W2Mo in I4/mmm
functional: PBE
lowest optical phonon frequency at Γ (imaginary shown as negative): 145.1 1/cm

PbHf2H2 in P-3m1, no. 164
functional: rev-vdW-DF2
ΔHf: -0.2 eV/atom

KCdZn3P3 in R3m
functional: HSE06
computed E_gap: 0.6 eV

wurtzite InN in P6_3mc, no. 186, under uniaxial strain of -0.5% in the [0001] direction
functional: PBE+D4
E_strain: 0.238 meV atom⁻¹
applied uniaxial stress (σ > 0 for tension): -0.826 GPa

PaAsTe in P4/nmm, no. 129
functional: r2SCAN+rVV10
remark: the magnetic order is undecided
site magnetic moment (max.): 0.73 Bohr magnetons
Js: 0.00 T
spin polarization ratio at the Fermi energy (absolute value): 0.0 %
E(lowest non-FM order) − E(FM): -2 meV per magnetic atom

Mn7O6F2 in P2/m, no. 10
functional: r2SCAN+U
net magnetic moment μ: 0.0 Bohr magnetons per atom

Sr2LuSbO6 in R-3
functional: HSE06
computed minimum direct band gap: 5.78 eV
ρ: 6.86 g/cm^3
experiment: Sr2LuSbO6 (cubic, Fm-3m): density = 6.9 g/cm³

FeNaO2 in P6_3mc, no. 186
functional: r2SCAN+U
computed minimum direct band gap: 2.02 eV

YS2 in P4/nmm
functional: r2SCAN
ρ: 4.29 g/cm^3
formation energy ΔEcp relative to the most competing phases: 88 meV atom⁻¹
crystal binding energy relative to isolated atoms: 5.26 eV/atom
density of states at the Fermi level: 0.13 per eV per atom
experiment: YS2 (phase not stated): density = 4.25 g/cm³

AuNa4B3O6 in Im-3m, no. 229
functional: PBE
ΔHf: -1.5 eV/atom

CrB-type CaSi in Cmcm
functional: revPBE
remark: doubtful
mean Fermi velocity ⟨vF⟩: 3.454 10⁵ m/s

Re in Fm-3m
functional: PBEsol
density of states N(E) averaged over approximately EF ± 0.2 eV: 0.837 states/eV per atom
mean Fermi velocity ⟨vF⟩: 7.428 10⁵ m/s
orientationally averaged unscreened plasma frequency: 9.672 eV
mean ρ0 × λ over crystal directions: 4.444 10⁻¹⁶ Ω m²
structural energy difference ΔE relative to the hcp phase: 67.38 meV atom⁻¹

LiKTe in P-6m2, no. 187
functional: r2SCAN
r2SCAN high-frequency relative permittivity: 3.95

CsInC2O6 in R-3c, no. 167
functional: r2SCAN
computed E_gap: 4.1 eV

GaScY2O6 in R3, no. 146
functional: MACE-MPA-0 (machine-learned potential)
lowest optical phonon frequency at Γ (imaginary shown as negative): 134.1 1/cm

ZrTiO4 in P21/m
functional: r2SCAN
computed direct band gap: 3.281 eV
experiment: ZrTiO4 (alloy, Pbcn): band gap = 3.65 eV (diffuse reflectance at room temperature)

Ti2CaBaO6 in R3, no. 146
functional: r2SCAN
computed minimum direct band gap: 3.10 eV

MoP in P-6m2, +4.5% biaxial strain in the (10-10) plane, other dimensions held
functional: PET-OMat-S (machine-learned potential)
lowest optical phonon frequency at Γ (imaginary shown as negative): 276.9 1/cm

Zr3Ta2Ir3N in P63/mcm
functional: r2SCAN
ρ: 13.83 g/cm^3
formation energy ΔEcp relative to the most competing phases: -28 meV atom⁻¹
crystal binding energy relative to isolated atoms: 7.66 eV/atom
density of states at the Fermi level: 0.62 per eV per atom

MgBeB4 in Cmmm
functional: r2SCAN
ΔHf: -0.1 eV/atom

AlGaN2 in P3m1, no. 156, biaxially strained by +1.2% in the (0001) plane
functional: RPBE
mh* (harmonic average over directions): 1.667 m0
E_strain: 3.950 meV atom⁻¹
avg. in-plane stress (+ = tension): 4.707 GPa

ZnCa in Pm-3m, no. 221
functional: r2SCAN
net magnetic moment μ: 0.0 Bohr magnetons per atom

Al2ZnNi5Li2 in R3m, no. 160
functional: PET-OMat
temperature derivative of pressure at constant volume and 300 K from a machine-learned interatomic potential: 5.31 MPa/K

Y2H6P3F3 in P321, neutral P interstitial, 42-atom cell
functional: HSE06@PBE
computed widest gap in the density of states around EF: 2.202 eV
computed ε(lowest unoccupied) − ε(highest occupied): 1.349 eV
net spin magnetic moment per cell: 1 Bohr magnetons
maximum site-projected spin moment: 0.190 Bohr magnetons

GaScPAs in R3m, no. 160
functional: PBEsol
remark: without LO-TO splitting
maximum zone-center phonon frequency (no LO-TO splitting): 333 1/cm

Lu2CSb in P6_3/mmc, no. 194
functional: r2SCAN
ρ: 9.95 g/cm^3
formation energy ΔEcp relative to the most competing phases: 25 meV atom⁻¹
crystal binding energy relative to isolated atoms: 5.54 eV/atom
density of states at the Fermi level: 0.26 per eV per atom

ScRbS2 in R-3m, no. 166
functional: PBEsol
compression modulus: 52 GPa

K2HfSe3 in P-31m
functional: r2SCAN+rVV10
net magnetic moment μ: 0.0 Bohr magnetons per atom

MgKP in P4/nmm, no. 129
functional: r2SCAN
electron effective mass m*: 0.25 m0

AuCr in P4/mmm, no. 123
functional: PBE
ρ: 12.83 g/cm^3
formation energy ΔEcp relative to the most competing phases: 51 meV atom⁻¹
crystal binding energy relative to isolated atoms: 3.53 eV/atom
density of states at the Fermi level: 0.27 per eV per atom

rock-salt LiCl in Fm-3m, no. 225, +3.6% (001) biaxial strain, out-of-plane dimension fixed
functional: GW (G0W0 from LDA)
computed direct band gap: 8.769 eV
experiment: unstrained LiCl (NaCl structure, Fm-3m): band gap = 9.4 eV

ZrCaF6 in P2_1/m, no. 11
functional: HSE06
computed minimum direct band gap: 8.38 eV